Crystal	Symmetry	Case	experimental value	Theory	Result
ordered PtS0.5Se1.5	P2/m, monoclinic	2D sheet, 1 layer	-	PBE+D3(BJ)	cleavage energy 0.65 J/m²
Re2MnB2 (rhenium manganese boride)	P4/mbm, tetragonal	-	-	r2SCAN meta-GGA	site magnetic moment (max.) 3.04 Bohr magnetons; saturation magnetic polarisation J_s 0.00 T; spin polarization ratio at the Fermi energy (absolute value) 0.0 %; energetic preference for ferromagnetism over the lowest-lying alternative ordering -243 meV per magnetic atom
cubic PbTiO3	Pm-3m	-	PbTiO3 (P4mm): volume = 12.68 Å³/atom (298 K, diffraction)	r2SCANh	mean atomic volume 12.1 Å³ per atom
RbEuS2	R-3m	-	-	r2SCAN+rVV10	ΔH_f -1.86 eV/atom
CaGeTe2	Pm, monoclinic	-	-	HSE06 hybrid DFT	calculated band gap E_g 1.32 eV
MoSSe	P63mc	sheet, 4 layers	-	PBE+D3(BJ)	cleavage energy 0.65 J/m²
Cs4SnSiP4	I222, orthorhombic	-	-	r2SCAN+rVV10	calculated minimum direct band gap 1.78 eV
Mo-Re compound Mo5Re3	P-4m2, tetragonal	-	-	PBEsol with the coupling to phonons	Sommerfeld coefficient 39.02 mJ/(mol K²)
Sr3Pb2O7 (strontium lead oxide)	Cmc2_1, orthorhombic	-	-	r2SCAN meta-GGA	electronic part of the relative permittivity at the r²SCAN level 4.84
CoF2 (cobalt fluoride)	P4_2/mnm, tetragonal	-	ordered moment = 2.57 μB (rutile, powder, for Co, neutron diffraction)	r2SCAN+rVV10	site magnetic moment (max.) 2.58 Bohr magnetons; saturation magnetic polarisation J_s 0.00 T; energetic preference for ferromagnetism over the lowest-lying alternative ordering -16 meV per magnetic atom
Ti3Sn	Cmcm	-	-	r2SCAN meta-GGA	mean atomic volume 18.1 Å³ per atom
WGeC2	P3m1	-	-	r2SCAN+SOC	density of electronic states g(E) within roughly 0.2 eV on either side of the Fermi level 0.224 states/eV per atom; avg. Fermi velocity v_F 5.474 10⁵ m/s
Nb	Im-3m	-	-	vdW-DF-cx	density of electronic states g(E) within roughly 0.2 eV on either side of the Fermi level 1.541 states/eV per atom; avg. Fermi velocity v_F 5.589 10⁵ m/s
YThS4Br	Pmm2	-	-	rev-vdW-DF2	mass density 4.42 g cm⁻³; decomposition energy ΔE_d (compound minus competing phases) 62 meV atom⁻¹
cubic Li2S	-	-3% uniaxial strain along [111], other dimensions held	-	GW (G₀W₀@PBE)	calculated band gap E_g 4.98 eV
LuOBr	P4/nmm, tetragonal	-	-	r2SCAN meta-GGA	electronic part of the relative permittivity at the r²SCAN level 4.02